Simulation summary

clinopyroxene MgGeO₃
functional: r²SCAN
calculated band gap: 3.45 eV
lab value: MgGeO3 (Pbca): optical gap = 5.68 eV (polycrystal, 295 K, diffuse reflectance)

LiCdTaS₄ (I-4, tetragonal)
functional: r²SCAN
net spin moment: 0.00 Bohr magnetons per atom